Computed values

[r2SCAN shifted to the HSE06 gap with spin–orbit coupling] Zn3BeTe4 (I-42m): ordinary-ray index of refraction at a wavelength of 589 nm = 2.94, refractive index at 589 nm for light polarized along c = 2.93
[r2SCAN shifted to the HSE06 gap] Li3IrH6 (Pnma): a-axis refractive index at 589 nm = 2.03, refractive index for 589 nm light polarised parallel to the b-axis = 2.03, refractive index at 589 nm for light polarized along c = 1.98
[r2SCAN+U shifted to the HSE06 gap] Ba3Cr2WO9 (P63/mmc): ordinary-ray index of refraction at a wavelength of 589 nm = 2.28, refractive index at 589 nm for light polarized along c = 2.33
[r2SCAN shifted to the HSE06 gap] Sr2(CN2)Cl2 (C2/m): refractive index for 589 nm light polarised parallel to the b-axis = 1.68, refractive index at 589 nm at 26° to the c axis = 1.69, refractive index n at 18° from [100] (λ = 589 nm) = 1.95
[r2SCAN shifted to the HSE06 gap] LiCaMnH8 (I-4): ordinary-ray index of refraction at a wavelength of 589 nm = 1.94, refractive index at 589 nm for light polarized along c = 1.96
[r2SCAN shifted to the HSE06 gap] Na2MgPt2O6 (C2/m): refractive index n for 589 nm light polarised normal to (001) = 1.99, refractive index for 589 nm light polarised parallel to the b-axis = 2.28, a-axis refractive index at 589 nm = 2.29
[r2SCAN+rVV10 shifted to the HSE06 gap] C4H16I4N2O2Pb (P21/c): refractive index at 589 nm normal to the bc plane = 2.12, refractive index at 589 nm for light polarized along c = 2.22, refractive index for 589 nm light polarised parallel to the b-axis = 2.25
[r2SCAN+U+rVV10 shifted to the HSE06 gap] KAgCoBr4 (I-4): ordinary-ray index of refraction at a wavelength of 589 nm = 1.87, refractive index at 589 nm for light polarized along c = 1.76
[r2SCAN+rVV10 shifted to the HSE06 gap] C44H22F4N4 (P-1): refractive index at 589 nm at 31° to the c axis = 0.01, refractive index n at 15° from [100] (λ = 589 nm) = 1.50, refractive index at 589 nm in a direction 30° from the b axis = 2.46
[r2SCAN+rVV10 shifted to the HSE06 gap] KLuPo2 (R-3m): ordinary-ray index of refraction at a wavelength of 589 nm = 3.44, refractive index at 589 nm for light polarized along c = 2.88
[r2SCAN shifted to the HSE06 gap] KCd4V3O12 (Cc): n(589 nm) nearly ⊥ bc = 2.03, refractive index at 589 nm at 9° to the c axis = 2.09, refractive index for 589 nm light polarised parallel to the b-axis = 2.11
[r2SCAN+rVV10 shifted to the HSE06 gap] Cs2LiInAs2 (Ibam): a-axis refractive index at 589 nm = 3.24, refractive index for 589 nm light polarised parallel to the b-axis = 2.99, refractive index at 589 nm for light polarized along c = 3.43
[r2SCAN+rVV10 shifted to the HSE06 gap] Bi2AlSe4Br (C2/m): refractive index approximately perpendicular to (001) at a wavelength of 589 nm = 3.46, refractive index for 589 nm light polarised parallel to the b-axis = 3.76, refractive index n at 5° from [100] (λ = 589 nm) = 3.87
[r2SCAN+rVV10 shifted to the HSE06 gap] ScCl5 (P2/m): refractive index for 589 nm light polarised parallel to the b-axis = 1.78, refractive index n at 28° from [100] (λ = 589 nm) = 1.78, refractive index at 589 nm at 25° to the c axis = 1.90
[r2SCAN+rVV10 shifted to the HSE06 gap] Tl5PS4F2 (Amm2): a-axis refractive index at 589 nm = 2.78, refractive index for 589 nm light polarised parallel to the b-axis = 2.82, refractive index at 589 nm for light polarized along c = 2.68
[r2SCAN+rVV10 shifted to the HSE06 gap] ErCo(CN)6·4H2O (Cmcm): a-axis refractive index at 589 nm = 1.67, refractive index for 589 nm light polarised parallel to the b-axis = 1.66, refractive index at 589 nm for light polarized along c = 1.66
[r2SCAN+U shifted to the HSE06 gap] Ca2Gd2NiMnO8 (Cm): refractive index n at 4° from [100] (λ = 589 nm) = 2.21, refractive index for 589 nm light polarised parallel to the b-axis = 2.34, refractive index approximately perpendicular to (001) at a wavelength of 589 nm = 2.37
[r2SCAN shifted to the HSE06 gap] langasite-type La3Ga5HfO14: ordinary-ray index of refraction at a wavelength of 589 nm = 1.92, refractive index at 589 nm for light polarized along c = 1.94
[r2SCAN shifted to the HSE06 gap] RbNaSnO3 (C2/c): a-axis refractive index at 589 nm = 1.73, refractive index for 589 nm light polarised parallel to the b-axis = 1.77, refractive index n for 589 nm light polarised normal to (001) = 1.78
[r2SCAN shifted to the HSE06 gap with spin–orbit coupling] MgScNpO6 (P-31c): ordinary-ray index of refraction at a wavelength of 589 nm = 2.36, refractive index at 589 nm for light polarized along c = 2.24
[r2SCAN shifted to the HSE06 gap] Ti(SeO3)2 (P2_1/c): refractive index at 589 nm at 7° to the c axis = 1.97, refractive index for 589 nm light polarised parallel to the b-axis = 2.15, n(589 nm) nearly ⊥ bc = 2.18
[r2SCAN shifted to the HSE06 gap] SrMoO4 (Cmcm): a-axis refractive index at 589 nm = 1.89, refractive index for 589 nm light polarised parallel to the b-axis = 1.97, refractive index at 589 nm for light polarized along c = 1.89; vs observed: SrMoO4 (I41/a): refractive index 1.866 (at 1800 nm, in the basal plane, minimum deviation in a prism), refractive index 1.8683 (at 1800 nm, along c, minimum deviation in a prism)
[r2SCAN+U shifted to the HSE06 gap] PbVWO6 (C2): refractive index at 589 nm at 27° to the c axis = 2.28, refractive index for 589 nm light polarised parallel to the b-axis = 2.39, refractive index n at 29° from [100] (λ = 589 nm) = 2.52
[r2SCAN shifted to the HSE06 gap] LuAgOTe (P4/nmm): ordinary-ray index of refraction at a wavelength of 589 nm = 3.33, refractive index at 589 nm for light polarized along c = 3.21
[r2SCAN shifted to the HSE06 gap] KSrPO4 (Pnma): a-axis refractive index at 589 nm = 1.66, refractive index for 589 nm light polarised parallel to the b-axis = 1.65, refractive index at 589 nm for light polarized along c = 1.65
[r2SCAN+rVV10 shifted to the HSE06 gap] RbAg2InBr6 (R3): ordinary-ray index of refraction at a wavelength of 589 nm = 2.06, refractive index at 589 nm for light polarized along c = 2.07
[r2SCAN shifted to the HSE06 gap] Na2YScO4 (P2/m): refractive index n for 589 nm light polarised normal to (001) = 1.78, refractive index for 589 nm light polarised parallel to the b-axis = 1.88, a-axis refractive index at 589 nm = 1.88
[r2SCAN+rVV10 shifted to the HSE06 gap] KSr2LaTe4 (P2/m): refractive index at 589 nm at 41° to the c axis = 2.65, refractive index for 589 nm light polarised parallel to the b-axis = 2.71, refractive index n at 22° from [100] (λ = 589 nm) = 2.82
[r2SCAN+rVV10 shifted to the HSE06 gap] Cs2Cu2CdBr6 (C2/m): refractive index approximately perpendicular to (001) at a wavelength of 589 nm = 2.05, refractive index for 589 nm light polarised parallel to the b-axis = 2.21, refractive index n at 5° from [100] (λ = 589 nm) = 2.25
[r2SCAN+rVV10 shifted to the HSE06 gap] Tl3LaPr2Te6 (C2/m): refractive index n for 589 nm light polarised normal to (001) = 3.42, a-axis refractive index at 589 nm = 3.43, refractive index for 589 nm light polarised parallel to the b-axis = 3.43
[r2SCAN+rVV10 shifted to the HSE06 gap] K2BaCeSe4 (P2/m): refractive index at 589 nm at 35° to the c axis = 2.40, refractive index for 589 nm light polarised parallel to the b-axis = 2.88, refractive index n at 16° from [100] (λ = 589 nm) = 2.96
[r2SCAN+U shifted to the HSE06 gap] CrTi3V2(PO4)6 (R3): ordinary-ray index of refraction at a wavelength of 589 nm = 1.96, refractive index at 589 nm for light polarized along c = 1.90